TmNi₂Al₃ (#191) was studied in r2SCAN, where its imaginary part of the interband dielectric function at 0.5 eV equals 85, its imaginary part of the interband dielectric function at 0.75 eV equals 59, its imaginary part of the interband dielectric function at 1 eV equals 36, its imaginary part of the interband dielectric function at 1.25 eV equals 22, its imaginary part of the interband dielectric function at 1.5 eV equals 13 and its imaginary part of the interband dielectric function at 2 eV equals 12.
Within r2SCAN, La₅Sc₂Mg (#107) is found to have a shear modulus of elasticity of 15.3 GPa, a Young's modulus E of 39.4 GPa, a Poisson ratio of 0.29, a theoretical density of 5.26 g/cm^3, a bulk modulus of 31.5 GPa and a universal elastic anisotropy index of 2.4.
PdSn (#194) was studied in SG4, where its atomic volume equals 19.7 Å^3/atom. Experiment gives PdSn (Pnma) a volume of 18.74 Å³/atom (diffraction).
Within HSE06, an Al dopant on a Sb site in orthorhombic antimony sulfide (4c lattice site at (0.35, 0.25, 0.97) in reduced coordinates) (remark: further charges may be stable) is found to have a (0/-2) defect level above the top of the valence band of 1.57 eV and a (0/-2) defect level below the bottom of the conduction band of 0.27 eV.
Within HSE06, an Y interstitial in YCuS₂ (#62) is found to have a (+3/+2) defect level above the top of the valence band of 1.54 eV, a (+3/+2) defect level below the bottom of the conduction band of 1.13 eV, a (+2/+1) defect level above the top of the valence band of 2.05 eV and a (+2/+1) defect level below the bottom of the conduction band of 0.62 eV.
LaYMgO₄ (#62) was studied in r²SCAN+rVV10, where its ΔH_f equals -3.52 eV per atom.
Within r2SCAN, Ti3GeO8 (C222) is found to have a magnetic moment per atom of 0.00 μ_B/atom.
Within r²SCAN+rVV10 shifted to the HSE06 gap, C₈H₈CdN₄S₂ (#15) is found to have a long-wavelength refractive index of 1.87, a high-frequency dielectric constant of 3.48, an index of refraction n for 589 nm light of 1.92, an optical anisotropy Δn in the long-wavelength limit of 0.446, a birefringence at a wavelength of 589 nm of 0.500 and a V-number of 22.
amorphous hafnium oxynitride (N/(N+O) = 0.43) was studied in r²SCAN+rVV10 (remark: a learned potential made the glass), where its harmonic heat capacity at 100 K equals 0.109 J g⁻¹ K⁻¹, its harmonic heat capacity at 150 K equals 0.156 J g⁻¹ K⁻¹, its harmonic heat capacity at 200 K equals 0.195 J g⁻¹ K⁻¹, its harmonic heat capacity at 250 K equals 0.224 J g⁻¹ K⁻¹, its harmonic heat capacity at 300 K equals 0.245 J g⁻¹ K⁻¹ and its harmonic heat capacity at 400 K equals 0.273 J g⁻¹ K⁻¹.
Sc₄IrZn₃ (#123) was studied in r2SCAN, where its L* equals 74, its CIELAB a* (+ red, − green) equals 3, its b* equals 4 and its metric chroma C*_ab equals 5.
Sr₃B₂S₆ (#15) was studied in r2SCAN, where its shear modulus of elasticity equals 22 GPa and its Young's modulus E equals 56 GPa.
Within r²SCAN+U, MnH₂CPO₆ (#12) is found to have a phonon free energy at 50 K of 135 meV atom⁻¹, a phonon free energy at 100 K of 134 meV atom⁻¹, a phonon free energy at 200 K of 126 meV atom⁻¹, a phonon free energy at 298 K of 114 meV atom⁻¹, a phonon free energy at 600 K of 47 meV atom⁻¹ and a phonon free energy at 1000 K of -87 meV atom⁻¹.
Within r2SCAN, SrNi₄P₃ (#123) is found to have a spectral width of the hyperbolic regime of 0.00 eV and an average imaginary part of the interband relative permittivity (800–2500 nm) of 31.
Within HSE06, a vacant Cd site in cadmium sulphide (CdS) (#186) (Wyckoff site 2b, x = 1/3, y = 2/3, z = 0.83) is found to have a (+2/0) defect level above the top of the valence band of 0.81 eV, a (+2/0) defect level below the bottom of the conduction band of 1.36 eV, a (0/-2) defect level above the top of the valence band of 1.08 eV and a (0/-2) defect level below the bottom of the conduction band of 1.09 eV.
Within PBEsol+DMFT at 600 K with a fixed double counting, TiFeAs (P-62m) is found to have a minimum of the magnetic-ion character at the VBM and at the CBM (DMFT, 0 if gapless or if the gap is set by a wide band) of 0.00 %.
Ta₂MoPd₉ (#123) (+1.2% biaxial strain parallel to (001)) was studied in MVS, where its calculated energy gap equals 0.00 eV.
La₃AlTiS₇ (#173) was studied in r2SCAN, where its distance to the convex hull equals 0.0 meV atom⁻¹, its atomisation energy per atom equals 5.53 eV per atom and its theoretical density equals 4.27 g/cm^3.
La₃Si₂O₈F (#15) (calculated at 600 K) was studied in r2SCAN, where its lattice thermal conductivity equals 1.4 W/m·K, its κ_L (isotopically pure) equals 1.4 W/m·K, its lattice contribution to the thermal conductivity with 100 nm grains equals 1.3 W/m·K, its phonon thermal diffusivity equals 0.53 mm²/s, its constant-volume heat capacity equals 2.65 MJ/(m³ K) and its heat-capacity-weighted anharmonic linewidth (% of frequency) equals 5.8.
Within r²SCAN+D3(BJ), TiPtSSe₃ (#6) (+0.75% biaxial strain parallel to (100)) is found to have a total energy per atom referenced to zero strain of 1.140 meV atom⁻¹ and a mean in-plane stress (negative in compression) of 1.146 GPa.
Within r2SCAN, ZrNbSb (#62) is found to have a ħω_p (intraband, unscreened) of 2.95 eV, a minimum principal-axis bare plasma energy ħω_p,min of 2.63 eV, a lowest plasmon excitation energy of 18.26 eV, a solar absorptance at zero transmittance of 45 %, a T_vis of a 10 nm film of 23 % and a spectral width of the hyperbolic regime of 0.00 eV.
Mg2Fe2Se5 (C2/m) was studied in r2SCAN, where its ΔH_f equals -0.75 eV per atom.
Within HSE06, K2MgC2O6 (R-3m) is found to have an atomic volume of 12.3 Å^3/atom.
Within r2SCAN, Ba₂B₄Se₁₃ (#14) is found to have an average Bader volume per Ba atom of 28.6 Å3, an average Bader volume per B atom of 6.4 Å3 and an average Bader volume per Se atom of 30.7 Å3.
C₄H₄O₃N₂ (#2) was studied in r²SCAN+rVV10, where its electron effective mass m* equals 2.50 mₑ.
Y3AlS6 (Cmc21) was studied in r2SCAN, where its distance to the convex hull equals 0.0 meV atom⁻¹, its atomisation energy per atom equals 5.50 eV per atom and its theoretical density equals 3.53 g/cm^3.
Within PET-OMat-S (machine-learned potential), Mn₂C (#58) is found to have an atomic volume of 9.7 Å^3/atom.
A vacant Zr site in Hf₃ZrO₈ (#2) (growth conditions most conducive to defect formation) was studied in r²SCAN with HSE06 band edges (remark: further charges may be stable), where its formation energy for E_F in the middle of the band gap equals 2.84 eV.
Within r2SCAN, Li2BeSiO4 (Pc) is found to have a self-trapped hole level depth of 2.38 eV and a hole self-trapping energy of 0.83 eV.
Within r²SCAN+U, lithium copper pyrophosphate (Li₂CuP₂O₇) (#15) is found to have a largest sphere-integrated spin magnetisation of 0.74 μB, an average spin splitting in the highest 1 eV of occupied states of 0.023 eV, a mean spin-splitting energy over the first 1 eV of the unoccupied bands of 0.009 eV and a min E(other magnetic orders) − min E(altermagnetic orders) of 0.0 meV per magnetic atom.
Within r2SCAN, alpha-quartz germania (#152) is found to have an atomic volume of 13.6 Å^3/atom. When it is measured, the volume is 13.53 Å³/atom (diffraction).
Ba7MgRu16O48 (P31m) was studied in r2SCAN, where its highest magnetic moment on any atom equals 1.39 μB, its magnetization equals 0.00 T and its energy advantage of parallel spin alignment over the best alternative arrangement equals -242 meV per magnetic atom.
A Cl dopant on an O site in kieserite (MgSO₄·H₂O) (atomic position 4e: 0, 0.88, 0.25) was studied in DD-RSH-CAM, where its (+1/-1) defect level above the top of the valence band equals 6.18 eV and its (+1/-1) defect level below the bottom of the conduction band equals 4.61 eV.